First-principles data

compound & space group & system & functional & result & observed \\
\hline
tetragonal gallium phosphate & No. 82 & - & r²SCAN & V/N 15.0 Å³/atom & GaPO4 (P3121): volume = 12.60 Å³/atom (173 K, diffraction) \\
orthorhombic NaCaVO4 & No. 63 & - & r²SCAN & hull distance 13 meV atom⁻¹; cohesive energy per atom 5.59 eV/atom; density 3.05 g/cc & - \\
tetragonal Nb5Mo3 & No. 123 & - & r²SCAN & 450 nm reflectance 59 %; 550 nm reflectance 59 %; 633 nm reflectance 61 %; 650 nm reflectance 61 % & - \\
monoclinic RbZnVCl6 & No. 5 & - & r²SCAN+U+rVV10 & calculated smallest valence-to-conduction band separation at the same k-point 1.60 eV & - \\
monoclinic TiV & No. 11 & - & r²SCAN & ρλ figure of merit along the worst transport axis 27.4 ×10⁻¹⁶ Ω m² & - \\
rhombohedral SrMgBiI & No. 166 & - & HSE & calculated smallest valence-to-conduction band separation at the same k-point 1.93 eV; calculated electronic band gap Eg with SOC included 1.24 eV; calculated smallest same-k valence-to-conduction gap with SOC 1.34 eV & - \\
cubic Y3Ni2Al3O12 & No. 230 & - & r²SCAN & V/N 11.2 Å³/atom & - \\
tetragonal Ta2Ga3Al3 & No. 115 & - & r²SCAN & calculated electronic band gap Eg with SOC included 0.00 eV & - \\
CsLiSO4 & Pnma & - & r²SCAN & hull distance 0.0 meV atom⁻¹; cohesive energy per atom 4.43 eV/atom; density 3.47 g/cc & - \\
orthorhombic Ni2SnSb & No. 59 & - & GGA-PBEsol & θD^el 335.0 K & - \\
tetragonal Zr3Pd4Bi2As2 & No. 121 & - & r²SCAN+SOC & V/N 22.2 Å³/atom & - \\
hexagonal Pt2Si3(0001) grown on bcc W(111) & - & - & r²SCAN+rVV10 & work of separation 4.39 J/m2; shortest interfacial contact distance 2.45 Å; ΔΦ (film relative to the substrate) -0.0218 eV & - \\
trigonal Ba3MgSn2O9 & No. 164 & - & HSE & calculated Eg (one spin channel) 4.56 eV & - \\
HfTi2NiPd3As4 & Pm & - & r²SCAN & EFG tensor eigenvalue Vzz for Hf -10.9 ×10²¹ V/m²; asymmetry parameter η of the Hf EFG tensor 0.91; magnitude of the Hf quadrupole coupling constant 890 MHz; highest zero-field quadrupole resonance frequency of the Hf nuclei 174 MHz; EFG tensor eigenvalue Vzz for Ni -0.92 ×10²¹ V/m²; asymmetry parameter η of the Ni EFG tensor 0.74 & - \\
cubic Pt6CuSn & No. 225 & - & r²SCAN & EFG tensor eigenvalue Vzz for Cu 0.00 ×10²¹ V/m²; EFG tensor eigenvalue Vzz for Sn 0.00 ×10²¹ V/m² & - \\
rhombohedral magnesium silicon nitride & No. 166 & - & HSE & density 2.537 g/cc; mean distance to the closest neighbouring atom 1.746 Å; lattice parameter a 3.361 Å; cell parameter along the c axis 16.14 Å; average distance from the Si site to its 2 nearest neighbors 1.583 Å & MgSiN2 (Pna21): density = 3.12 g/cm³ (X-ray density, X-ray powder diffraction) \\
hexagonal LaRuAl3 & No. 194 & - & r²SCAN & abs. cross section per particle volume (small sphere in water, 400–700 nm) 14 μm²/μm³; abs. cross section per particle volume (small sphere in water, 700–1350 nm) 4.9 μm²/μm³ & - \\
colquiriite-type LiCaCrF6 & - & 300 K & r²SCAN+U & κ_lat (a axis) 4.0 W m⁻¹ K⁻¹; lattice thermal conductivity along [010] 4.0 W m⁻¹ K⁻¹; lattice thermal conductivity along the c axis 4.2 W m⁻¹ K⁻¹ & - \\
chalcopyrite GaAlP2 & - & electrons & HSE06 + spin-orbit coupling & thermopower S with 1e+18 carriers/cm³ at 300 K -483 uV/K; thermopower S with 1e+19 carriers/cm³ at 300 K -288 uV/K; thermopower S with 1e+20 carriers/cm³ at 300 K -116 uV/K; thermopower S with 1e+21 carriers/cm³ at 300 K -33 uV/K & - \\
cubic Ca3Cu6Si2 & No. 229 & - & r²SCAN & bulk modulus B0 81 GPa & - \\
monoclinic TlBiP2S6 & No. 4 & 300 K & r²SCAN & frequency at which the normalised accumulated lattice thermal conductivity for 100 nm crystallites reaches 50% 20 cm^-1; frequency at which the normalised accumulated lattice thermal conductivity for 100 nm crystallites reaches 90% 83 cm^-1 & - \\
hexagonal Sr3Si5 & No. 189 & - & r²SCAN & bare Drude plasma energy 2.48 eV; lowest bare plasma energy over all polarisations 2.39 eV; ħω of the lowest plasmon 13.53 eV; absorptance averaged over the solar spectrum in the opaque limit 58 %; daylight transmittance of a 10 nm film 28 %; spectral width of the indefinite-permittivity range 0.00 eV & - \\
Ag8Al & I4/mmm & +3% biaxial strain in the (110) plane & SevenNet-l3i5 (machine-learned potential) & V/N 17.9 Å³/atom & - \\
trigonal NiVSbO6 & No. 163 & - & r²SCAN+U & magnitude of the V quadrupole coupling constant 2.25 MHz; highest zero-field quadrupole resonance frequency of the V nuclei 0.482 MHz; EFG tensor eigenvalue Vzz for Sb 4.03 ×10²¹ V/m²; asymmetry parameter η of the Sb EFG tensor 0.00; magnitude of the Sb quadrupole coupling constant 52.9 MHz; highest zero-field quadrupole resonance frequency of the Sb nuclei 15.9 MHz & - \\
(100) orthorhombic CsAu3Si2 surface & No. 59 & - & r²SCAN & WF 3.61 eV & - \\
tetragonal Zr4O5N2 & No. 108 & electrons & r²SCAN + spin-orbit coupling & thermopower S with 1e+18 carriers/cm³ at 600 K -563 uV/K; thermopower S with 1e+19 carriers/cm³ at 600 K -365 uV/K; thermopower S with 1e+20 carriers/cm³ at 600 K -179 uV/K; thermopower S with 1e+21 carriers/cm³ at 600 K -49 uV/K & - \\
beta-hafnium oxide phosphate & - & - & r²SCAN & calculated smallest valence-to-conduction band separation at the same k-point 5.69 eV; calculated electronic band gap Eg with SOC included 5.52 eV & - \\
(001) monoclinic NaLiZnSe2 surface & No. 12 & film 7.9 angstroms in thickness & HSE & γ_surf 0.28 J/m2 & - \\
trigonal Ba3U2VS9 & No. 164 & - & r²SCAN+rVV10 & hull distance 15 meV atom⁻¹; cohesive energy per atom 5.39 eV/atom; density 5.33 g/cc; SOC-corrected formation energy -1.985 eV/atom & - \\
monoclinic CsAuSe3 & No. 15 & - & HSE06 + spin-orbit coupling & electrical conductivity per relaxation time σ/τ of the undoped material in its most conductive direction at 900 K 0.00019 ×10¹⁸ per Ω m s; relaxation-time-normalized conductivity at 900 K (undoped, second-highest principal value) 0.00013 ×10¹⁸ per Ω m s; intrinsic conductivity per relaxation time σ/τ at 900 K along the least conductive axis 8.1e-05 ×10¹⁸ per Ω m s & - \\
orthorhombic thallium formate & No. 52 & holes & HSE06 + spin-orbit coupling & thermopower S with 1e+18 carriers/cm³ at 600 K 661 uV/K; thermopower S with 1e+19 carriers/cm³ at 600 K 463 uV/K; thermopower S with 1e+20 carriers/cm³ at 600 K 267 uV/K; thermopower S with 1e+21 carriers/cm³ at 600 K 92 uV/K & - \\
hexagonal Rb2CdZnP2 & No. 187 & - & PBEsol0 & calculated band gap 1.58 eV & - \\